Calculated properties

compound; symmetry; theory; remark; result; measured
rhombohedral NaPt2Se3; R-3m; r2SCAN+rVV10; -; "frequency of the lowest-lying optical mode 63 cm⁻¹; highest Γ-point phonon frequency including LO–TO splitting 232 cm⁻¹; frequency ω for in-phase motion of sodium and its periodic copies 117 cm⁻¹"; -
Pb2(C2O4)Br2; C2/m; r2SCAN; -; theoretical band gap 3.1 eV; -
orthorhombic RhVO4 (rhodium vanadate); Pnc2; r2SCAN; -; E_hull (compound itself excluded from the hull) 7 meV/atom; -
hexagonal ThPd5; P6/mmm; r2SCAN; -; "mass per unit volume 11.67 g/cm3; E_hull (compound itself excluded from the hull) 81 meV/atom; E_coh per atom 5.03 eV per atom; electronic DOS g(EF) 0.58 per eV per atom"; -
SnCl2; Amm2; r2SCAN+rVV10; -; "mass per unit volume 4.07 g/cm3; E_hull (compound itself excluded from the hull) 20 meV/atom; E_coh per atom 3.23 eV per atom"; "SnCl2 (Pnma): cohesive energy 870.6 kJ/mol (atomisation enthalpy at 298 K); SnCl2 (orthorhombic, Pnma): density 3.9 g/cm³"
C11b TaNi2; -; PBE; -; V/N 13 Å^3/atom; volume 13.23 Å³/atom (diffraction)
GeAsP; Cmc21; r2SCAN+rVV10; -; magnetic moment 0.0 μ_B/atom; -
orthorhombic Li3Pt2Bi2; Pmn2_1; r2SCAN+rVV10, for the best-conducting or the mean polarisation; above a zero of ε1 at 2.47 eV that is too damped to count; energy of the lowest-lying plasmon mode for the most conducting or the mean polarization 13.66 eV; -